Formula	Symmetry	System	Functional	Remark	Result	experiment
P-4m2 AlGaAs2 (112) [zincblende (110)] with a Pm-3m ZrRu (110) overlayer	-	-	r2SCAN+rVV10	this method failed a lab check: work of separation	work of separation 2.74 J/m²	-
Al1 Ga8 Zn5	No. 82	-	DFT-r2SCAN	-	states at the Fermi level per eV per atom of its element (Zn 3d) 0.009; states at the Fermi level per eV per atom of its element (Ga 4s) 0.10; states at the Fermi level per eV per atom of its element (Ga 4p) 0.25; states at the Fermi level per eV per atom of its element (Al 3p) 0.23	-
Ga1 Hf1 Ni1	No. 107	-	DFT-HSE06	-	lowest optical phonon at the zone centre (negative if imaginary) 119.4 cm⁻¹	-
BeTe	P42/mnm	at 2 GPa	DFT (LDA)	-	volume 21.8 Å³ per atom	-
scheelite-type barium molybdate	-	nitrogen incorporated on the oxygen sublattice	r2SCAN with HSE06 band edges	-	transition level above valence band (+3/+2) 1.17 eV; transition level below conduction band (+3/+2) 4.41 eV; transition level above valence band (0/-1) 2.55 eV; transition level below conduction band (0/-1) 3.03 eV	-
Br8 H2 Pu1 Rb1	No. 2	-	r2SCAN+rVV10 shifted to the HSE06 gap	-	refractive index at long wavelengths 2.08; electronic permittivity 4.32; refractive index at 589 nm 2.20; birefringence at long wavelengths 0.111; birefringence at 589 nm 0.429; onset of direct absorption at 1 per μm 1.71 eV	-
Bi3 Hg4 K1	No. 123	-	r2SCAN+D3(BJ)	-	density of states within about 0.2 eV of the Fermi level 0.357 states/eV per atom	-
Bi3 In5 S12	No. 12	tin incorporated on the indium sublattice, 4i site at (0.4, 0, 0.01), under the growth conditions most favorable for the defect	r2SCAN with HSE06 band edges	-	formation energy with Fermi level at valence band top (charge +1) -1.15 eV; formation energy with Fermi level at valence band top (charge -1) 2.04 eV	-
Co1 Pd2	No. 71	-	DFT-r2SCAN	-	electrons per atom (filled shells, Co 3d) 7.6; band centre from the Fermi level (filled shells, Co 3d) -2.77 eV; electrons per atom (filled shells, Pd 4d) 9.3; band centre from the Fermi level (filled shells, Pd 4d) -3.01 eV	-
C2H6MnO6	No. 14	-	r2SCAN+U+rVV10	-	mean Bader basin volume (Mn) 10.2 Å³; mean Bader basin volume (H) 3.2 Å³; mean Bader basin volume (C) 6.2 Å³; mean Bader basin volume (O) 17.1 Å³	-
Al9 Mn3 Si1	No. 194	dilute Mo impurity	DFT-r2SCAN	it replaces Mn; with a chemical potential of -1.02 eV for the replaced atom	heat of solution from its element -0.61 eV	-
Au1 C2 P1 Sc4	No. 187	-	DFT-r2SCAN	-	band centre from the Fermi level (filled shells, P 3p) -2.45 eV	-
Fd-3m ZrW2(111) on P-3m1 Mg3Sb2(0001)	-	-	r2SCAN+rVV10 with HSE06 band edges	this method failed a lab check: a barrier's change between two metals on one substrate	electron barrier -0.03 eV; hole barrier 0.55 eV	-
N3 Nb1 Sn1 Sr1	No. 60	-	DFT-r2SCAN	-	volume 16.4 Å³ per atom	-
Tm2S3 (thulium(III) sulfide)	No. 11	-	DFT-r2SCAN	-	volume 22.1 Å³ per atom	volume 22.46 Å³/atom (diffraction)
amorphous Zn60Ga20W20 oxide	-	-	r2SCAN+rVV10	a learned potential made the glass	mean Born charge (Ga) 3.06 e; mean Born charge (O) -2.01 e; mean Born charge (W) 5.41 e; mean Born charge (Zn) 2.22 e	-
Li1 O4 Rb1 Ru1	No. 173	-	DFT-r2SCAN	-	electron mass (in the ab plane) 13 m_e; electron mass (along c) 22 m_e	-
O9 Te4	No. 148	-	G0W0 from r2SCAN	-	calculated band gap by G0W0 4.20 eV	-
Ta2Co on β-Ga2O3(010)	-	-	DFT-r2SCAN	-	interface energy 0.79 J/m²	-
Y2Si3O3N4	P-421m	-	DFT-r2SCAN	-	mean phonon frequency (Y) 167 cm-1; mean phonon frequency (Si) 561 cm-1; mean phonon frequency (O) 487 cm-1; mean phonon frequency (N) 614 cm-1	-
Br3 I1 Mg1 Rb2	No. 71	-	r2SCAN+rVV10 shifted to the HSE06 gap	-	refractive index at 589 nm (along a) 1.76; refractive index at 589 nm (along b) 1.79; refractive index at 589 nm (along c) 1.76	-
As4 S3 Sc8	No. 12	-	DFT-r2SCAN	-	colour CIELAB (L*) 62; colour CIELAB (a*) -5; colour CIELAB (b*) -3; colour CIELAB (C*) 6	-
NiGe (nickel germanide)	No. 198	-	DFT-r2SCAN	-	density 8.56 g/cm³; cohesive energy 4.33 eV/atom; states at Fermi level 0.244 per eV per atom	-
Er1 K2 Se4 Tb1	No. 10	-	r2SCAN+rVV10	4f levels left out	calculated least direct gap 2.23 eV	-
Aurivillius-phase strontium bismuth tantalate	No. 36	p-type carriers	r2SCAN+SOC	-	highest power factor over relaxation time (300 K) 18 ×10¹⁰ W/(m K² s); highest power factor over relaxation time (600 K) 26 ×10¹⁰ W/(m K² s); highest power factor over relaxation time (900 K) 28 ×10¹⁰ W/(m K² s)	-
Ca1 Ga1 Rh2 Sn1	No. 129	-	DFT-r2SCAN	-	mean Bader basin volume (Ca) 14.0 Å³; mean Bader basin volume (Rh) 23.3 Å³; mean Bader basin volume (Ga) 15.8 Å³; mean Bader basin volume (Sn) 21.6 Å³	-
P4/nmm HfSiS(001) on F-43m InP(110)	-	-	r2SCAN+rVV10 with HSE06 band edges	this method failed a lab check: a barrier's change between two metals on one substrate	electron barrier 0.47 eV; hole barrier 0.91 eV	-
Ibam SiS2 (010) with a Fd-3m LaMg2 (100) overlayer	-	-	r2SCAN+rVV10	-	shortest distance across 2.50 Å; interface dipole -0.171 eV	-
Ag1 Hg2 Te4 Tl1	No. 121	-	ωB97X	-	calculated smallest direct gap 3.495 eV	-
Ga1 Pd2 Sc1	No. 225	-	DFT-r2SCAN	-	volume 15.9 Å³ per atom	volume 15.97 Å³/atom (diffraction)
Cs1 K1 Po4	No. 123	-	DFT-HSE06	-	calculated band gap 0.00 eV	-
Br5 Cs2 F1 Sn1	No. 107	-	r2SCAN+rVV10	-	energy above hull 31 meV/atom; cohesive energy 3.18 eV/atom; density 4.40 g/cm³; formation energy with spin-orbit coupling -1.693 eV/atom	-